First-principles data

BaGa2ZrCl8 (P2/m) by r2SCAN+rVV10 => energy above the ground-state hull 119 meV per atom, cohesive energy of the solid 3.93 eV/atom, theoretical density 3.10 g/cc
LuAuSi (P-6m2) by r²SCAN => unit-cell parameter a 4.281 Å, lattice parameter c 7.203 Å, theoretical density 11.62 g/cc, mean nearest-neighbour distance 2.653 Å, shortest bond length from Lu to its first coordination sphere 2.911 Å, longest Lu–neighbour distance in the first coordination sphere 3.601 Å [experimental value: a = 4.267, c = 7.151 Å (diffraction)]
thortveitite-type Ca2As2O7 (C2/m), H substituting for O (site 1 of 3), 1 in 21 by SevenNet-l3i5 (machine-learned potential) (remark: doubtful: the cell's symmetry or starting geometry may have kept it from a lower structure) => substitution energy 2.6 eV
YFe11Si (C2/m) by r²SCAN => Vzz at the Y nucleus 2.79 ×10²¹ V/m², EFG asymmetry (Y) 0.14, Vzz at the Si nucleus -3.39 ×10²¹ V/m², EFG asymmetry (Si) 0.18